| Formula | Space group | Case | Functional | Remark | Result | experimental value |
|---|---|---|---|---|---|---|
| Ba2Pd2Cu15 | R-3m | - | r2SCAN | - | electric field gradient V_zz at Ba 5.70 ×10²¹ V/m²; EFG asymmetry parameter η at the Ba site 0.00; abs(C_Q) for Ba 32.5 MHz; highest-frequency Ba NQR line 16.3 MHz; electric field gradient V_zz at Pd 4.82 ×10²¹ V/m²; EFG asymmetry parameter η at the Pd site 0.00 | - |
| monoclinic C6CoN6Rb3 | P21/c, No. 14 | - | r2SCAN | - | modulus of elasticity in shear 6.0 GPa; Young's modulus 16.2 GPa; negative ratio of transverse to axial strain 0.35; density 2.47 g cm⁻³; B 18.0 GPa; universal anisotropy index A^U 1.4 | - |
| CuHg2AlS4 | I-4 | self-trapped hole | r2SCAN | no self-trapped carrier was found | trapping energy E_trap 0.00 eV | - |
| Ti3Mo4C7 | R-3m | - | r2SCAN | - | density 7.14 g cm⁻³; ΔE vs. competing phases 6 meV per atom; E_coh 6.98 eV per atom; DOS at the Fermi level 0.17 per eV per atom | - |
| MnCo4In | F-43m | - | r2SCAN | - | 450 nm reflectance 56 %; 550 nm reflectance 59 %; 633 nm reflectance 61 %; 650 nm reflectance 63 % | - |
| TbNiGe2 | Cmcm | - | r2SCAN | - | plasma frequency ω_p 4.51 eV; r.m.s. Fermi speed 5.90 ×10⁵ m/s; product of electrical resistivity ρ and carrier mean free path λ 15.6 ×10⁻¹⁶ Ω m²; ħω_p,min 3.50 eV; largest intraband plasma frequency 5.01 eV; product of resistivity and electron mean free path along the most favourable axis 12.9 ×10⁻¹⁶ Ω m² | - |
| monoclinic Bi2GaMg3 | C2/m, No. 12 | - | r2SCAN+rVV10 | - | plasma frequency ω_p 4.04 eV; r.m.s. Fermi speed 7.18 ×10⁵ m/s; product of electrical resistivity ρ and carrier mean free path λ 24.3 ×10⁻¹⁶ Ω m²; ħω_p,min 3.10 eV; largest intraband plasma frequency 4.72 eV; product of resistivity and electron mean free path along the most favourable axis 20.4 ×10⁻¹⁶ Ω m² | - |
| RbH(100)/BaSnO3(100) | - | - | r2SCAN+rVV10 | - | work of separation (WoS) 2.14 J/m^2; shortest interatomic distance across the interface 1.91 Å; potential step due to the interface dipole -2.93 eV | - |
| rhombohedral PdRh4Si2 | R-3m, No. 166 | - | PBEsol | - | lowest Γ-point phonon frequency excluding acoustic modes (imaginary reported as negative) 128.3 cm⁻¹ | - |
| rhombohedral C2EuMnO6 | R-3, No. 148 | - | HSE06 | - | magnitude of the largest Eu magnetic moment within atomic spheres 6.81 μ_B; magnitude of the largest Mn magnetic moment within atomic spheres 4.30 μ_B | - |
| KCuF4 | P21/c | - | r2SCAN | - | calculated VBM–CBM gap 1.47 eV | - |
| cubic CuIrSnTi | F-43m, No. 216 | - | r2SCAN | - | ⟨q_Bader⟩(Ti) 1.45 e; ⟨q_Bader⟩(Ir) -1.73 e; ⟨q_Bader⟩(Cu) -0.12 e; ⟨q_Bader⟩(Sn) 0.40 e | - |
| HfTi4N4 | I4/m | - | r2SCAN | - | stiffness matrix element C16 26.1 GPa | - |
| Dy2NiAs2 | P63/mmc | - | r2SCAN | - | occupied As 4p band center relative to the Fermi level -3.21 eV | - |
| cubic CoInRuTa | F-43m, No. 216 | - | r2SCAN + spin-orbit coupling | - | orbital moment μ_L of Co for spins parallel to the c axis 0.072 μ_B; orbital moment μ_L of Ru for spins parallel to the c axis 0.013 μ_B; Co orbital magnetic moment (spin quantization axis along a) 0.068 μ_B | - |
| rhombohedral AlCdSbTe | R3m, No. 160 | - | r2SCAN+rVV10 and r2SCAN | - | Fröhlich α (electrons) 0.172; electron polaron binding energy 4.3 meV; polaronic electron mass 0.10 m_e; Fröhlich polaron coupling constant for holes 0.346; h⁺ polaron binding energy 8.7 meV; polaron mass for holes 0.40 m_e | - |
| Lu6UO12 | R-3 | - | r2SCAN | - | energy offset between the first and second valence bands 0.00 eV | - |
| Pb3V2O8 | R-3m | - | r2SCAN | - | closest V–O contact distance 1.69 Å; closest Pb–O contact distance 2.40 Å | - |
| tetragonal Rh2SbTi | I4/mmm, No. 139 | - | r2SCAN | - | plasma frequency ω_p 2.95 eV; r.m.s. Fermi speed 3.37 ×10⁵ m/s; product of electrical resistivity ρ and carrier mean free path λ 21.9 ×10⁻¹⁶ Ω m²; ħω_p,min 2.71 eV; largest intraband plasma frequency 3.37 eV; product of resistivity and electron mean free path along the most favourable axis 20.2 ×10⁻¹⁶ Ω m² | - |
| orthorhombic O3PdSr2 | Immm, No. 71 | - | r2SCAN | - | total magnetic moment per atom 0.00 μB per atom | - |
| K2Er2B2SeO10 | P21/c | - | r2SCAN | - | formation energy -2.52 eV per atom | - |
| BC8 Si | - | +3% uniaxial deformation along [001] | GFN1-xTB (tight binding) | without LO-TO splitting | highest-frequency Γ mode without LO–TO splitting 374 cm⁻¹ | unstrained Si (Fd-3m): highest zone-centre phonon 520 cm⁻¹ (Raman scattering) |
| wurtzite-stannite Cu2Se4SiZn | - | - | PBEsol | - | strong optical absorption onset E_onset at 10 μm⁻¹ 2.196 eV; R at 589 nm 32.12 %; refractive index n (λ = 589 nm) 3.571; extinction coefficient κ (λ = 589 nm) 0.384; refractive index n (λ = 193 nm) 1.957; extinction coefficient κ (λ = 193 nm) 2.147 | - |
| hexagonal CrCuO2 | P63/mmc, No. 194 | - | r2SCAN+U | - | bulk elastic modulus 170 GPa | CrCuO2 (R-3m): bulk modulus 156.7 GPa (powder, high-pressure X-ray diffraction) |
| triclinic C10H8N14Zn | P-1, No. 2 | - | HSE06 | - | calculated VBM–CBM gap 3.70 eV | - |
| orthorhombic BaCdF4 | Cmcm, No. 63 | constrained to the BaMgF4 lattice | RS-DDH | - | calculated direct band gap 8.036 eV | - |
| triclinic C10H18Cl3EuN2O5 | P-1, No. 2 | - | r2SCAN+rVV10 | - | hole eff. mass (3° from [110]) 3.1 m_e; hole eff. mass (23° from [1−10]) 9.7 m_e | - |
| orthorhombic C3H9Cl3MnN2O2 | Pca21, No. 29 | - | r2SCAN+U+rVV10 | - | electron effective mass along a 5.8 m_e; c-axis electron effective mass 18 m_e | - |
| tetragonal La2Sn2Sr | P4/mbm, No. 127 | - | r2SCAN | - | CIE L* 74; a* coordinate in CIELAB color space -1; b* coordinate in CIELAB colour space 2; C* 2 | - |
| monoclinic K2O5S2 | P21/m, No. 11 | - | SOGGA | - | lowest Γ-point phonon frequency excluding acoustic modes (imaginary reported as negative) 54.69 cm⁻¹ | - |
| orthorhombic Mg2O4Pd | Cmmm, No. 65 | - | PBEsol | - | hole conductivity effective mass (directional harmonic mean) 1.865 m_e | - |
| TaNb4In | C2/m | - | r2SCAN | - | real part of the dielectric function at 633 nm -1.3; dielectric loss factor ε″ at 633 nm wavelength 23 | - |